First-principles data

Sc3AsSe2 [Immm] by r²SCAN -> colour CIELAB (L*) 51, colour CIELAB (a*) -3, colour CIELAB (b*) -11, colour CIELAB (C*) 11
GeO8Zr3 [I-42m, No. 121], (001) surface plane by RPBE -> adsorption energy of H by RPBE 0.26 eV
interface of InAs0.9375Sb0.0625 with AlAs0.125Sb0.875, (001) orientation, at the in-plane lattice constant of GaSb by HSE06 + SOC -> electron barrier from the first layer into the second 1.37 eV, hole barrier from the first layer into the second -0.0681 eV, calculated first layer's gap 0.208 eV, calculated second layer's gap 1.51 eV
O12Os3Rb2Ta [R-3m, No. 166] by r²SCAN -> volume 14.8 Å³ per atom
Al2InLa2 [P4/mbm, No. 127] by r²SCAN -> electrons per atom (filled shells, In 5p) 2.2, band centre from the Fermi level (filled shells, In 5p) -2.01 eV, electrons per atom (filled shells, Al 3p) 2.1, band centre from the Fermi level (filled shells, Al 3p) -1.90 eV
ZrSiO4 [I41/amd] by r2SCAN0 -> lattice constant a 6.587 Å, lattice constant c 5.954 Å; vs lab value: a = 6.626, c = 5.986 Å (diffraction)
Ag25Bi3O18 [P-3] by r²SCAN -> elastic constant (C15) -0.5 GPa
Nb2Pd3S8 [P-3m1, No. 164] by SCAN+rVV10 -> calculated band gap 1.22 eV
In5NiSr [P4/mmm, No. 123] by r²SCAN -> mean Bader basin volume (Sr) 18.4 Å³, mean Bader basin volume (Ni) 16.9 Å³, mean Bader basin volume (In) 26.5 Å³
orthorhombic CrB (010) contact on SiC (100) (F-43m) by r2SCAN+rVV10 with HSE06 band edges (remark: this method failed a lab check: a barrier's change between two metals on one substrate) -> electron barrier 0.51 eV, hole barrier 1.72 eV
orthorhombic perovskite calcium zirconium sulfide, interstitial Zr (Zr_i), at the allowed chemical potentials that minimize its formation energy by r2SCAN with HSE06 band edges (remark: further charges may be stable) -> formation energy with Fermi level at valence band top (charge +4) -3.81 eV, formation energy with Fermi level at valence band top (charge +3) -2.36 eV, formation energy with Fermi level at valence band top (charge +2) -0.67 eV, formation energy with Fermi level at valence band top (charge +1) 1.22 eV
hexagonal BiRb3 [P63/mmc, No. 194] by r2SCAN + SOC (remark: The undoped crystal's own electrons and holes change the coefficient by 10 μV/K or more up to 10²⁰ per cm³ at 300 K, up to 10²¹ at 600 K and up to 10²¹ at 900 K, and the second set's often at heavier doping and lower temperature too. Those values, of which some even have their sign reversed, hang on the overlap, and on giving electrons and holes the same relaxation time. r2SCAN can close a real gap. HSE06 gives these bands no gap) -> undoped conductivity over relaxation time (a, 300 K) 1.4 ×10¹⁸ per Ω m s, undoped conductivity over relaxation time (a, 600 K) 3.5 ×10¹⁸ per Ω m s, undoped conductivity over relaxation time (a, 900 K) 6.1 ×10¹⁸ per Ω m s, undoped conductivity over relaxation time (c, 600 K) 5.0 ×10¹⁸ per Ω m s, undoped conductivity over relaxation time (c, 900 K) 8.0 ×10¹⁸ per Ω m s
Y7RuBr12 [R-3] by r2SCAN+rVV10 -> volume 30.4 Å³ per atom
Co2LaSb2 [P4/nmm, No. 129] by r²SCAN -> permittivity at 633 nm (ε1) 4.2, permittivity at 633 nm (ε2) 13
Fe-langasite Ba3Fe3NbO14Si2 by r2SCAN+U -> field gradient Vzz (Nb) -3.36 ×10²¹ V/m², field gradient's asymmetry (Nb) 0.04, quadrupole coupling size (Nb) 26.0 MHz, highest NQR line (Nb) 4.33 MHz, field gradient Vzz (Si) -2.50 ×10²¹ V/m², field gradient's asymmetry (Si) 0.01
NbRu3 [P63/mmc, No. 194] by PBEsol -> volume 14.3 Å³ per atom
AsIn3P2 [Cc, No. 9], T = 600 K by r2SCAN+rVV10 -> median free path (heat carriers) 290 nm, median speed (heat carriers) 2.4 km/s, median lifetime (heat carriers) 120 ps
Cu3O4Ra [Cmmm, No. 65] by HSE06 -> calculated least direct gap 2.97 eV, calculated band gap with spin-orbit coupling 2.78 eV
MgPb3S6Sn2 [C2/m, No. 12] by r²SCAN -> calculated smallest direct gap 0.375 eV
Lu2RhZr [P4/mmm, No. 123], lattice fixed to that of Hf2ZrRh by r²SCAN (remark: without LO-TO splitting) -> highest zone-center phonon 158 cm⁻¹
Fe12GaSi3 [R-3m, No. 166] by r²SCAN -> nearest neighbours (Fe–Fe) 2.42 Å, nearest neighbours (Fe–Si) 2.42 Å, nearest neighbours (Fe–Ga) 2.48 Å
lithium metahafnate [C2/c, No. 15], O-site F (FO), Wyckoff position 8f (0.23, 0.42, 0.51) by r2SCAN with HSE06 band edges (remark: further charges may be stable) -> unpaired electrons (charge +1) 0.00, unpaired electrons (charge 0) 1
CaCu5-type Fe5Y by r2SCAN + SOC -> spin magnetisation 1.59 T
H6IrNa2O6 [P-1, No. 2] by r2SCAN+rVV10 -> energy above hull 21 meV/atom, cohesive energy 3.95 eV/atom, density 4.25 g/cm³, formation energy with spin-orbit coupling -1.224 eV/atom, cohesive energy with spin-orbit coupling 3.91 eV/atom